Simulation summary

formula  symmetry  case  method  remark  result  lab value
barium iron tungsten oxide (Ba₂FeWO₆)  R-3m  -  HSE06  -  sizes of the largest moments within atomic spheres (Fe) 3.48 μB  Ba2FeWO6 (I4/m): ordered moment = 3.49 μB (for Fe, 10 K, neutron powder diffraction)
Si₆AsH₃  Cmc2₁  -  HSEsol  -  electronic permittivity 8.79; lowest optical vibration at Γ 67 cm⁻¹; highest vibration at Γ, with the longitudinal shift 2271 cm⁻¹  -
C₁₁H₁₆BrClNOPt  P-1  -  HSE06  -  calculated band gap 3.54 eV  -
silver nickel rhodium fluoride (Ag₂NiRhF₈)  P2/m  (010)-oriented surface, terminated by half a plane of NiF₂ over Ag  r2SCAN  -  surface energy 0.55 J/m2  -
manganese scandium oxide (MnScO₃)  P2₁/c  -  r2SCAN+U  -  elastic constant (C44) 88.4 GPa; elastic constant (C55) 85.9 GPa; elastic constant (C66) 47.6 GPa; elastic constant (C15) -37.1 GPa; elastic constant (C25) -11.8 GPa; elastic constant (C35) -28.3 GPa  -
Fe-Pd-Cu compound FePd₆Cu  P4/mmm  -  r2SCAN  -  site moments (Fe) 3.55 μB  -
strontium aluminum niobate  Fm-3m  +3% (001) biaxial strain  HSE06+BSE  -  binding energy of the lowest direct exciton 0.631 eV; refractive index at 589 nm with excitons 2.185  -
calcium silver bismuth sulfide (Ca₂AgBiS₄)  Fmm2  silver-on-calcium antisite  r2SCAN with HSE06 band edges  further charges may be stable  transition level above valence band (0/-1) 0.19 eV; transition level below conduction band (0/-1) 1.12 eV  -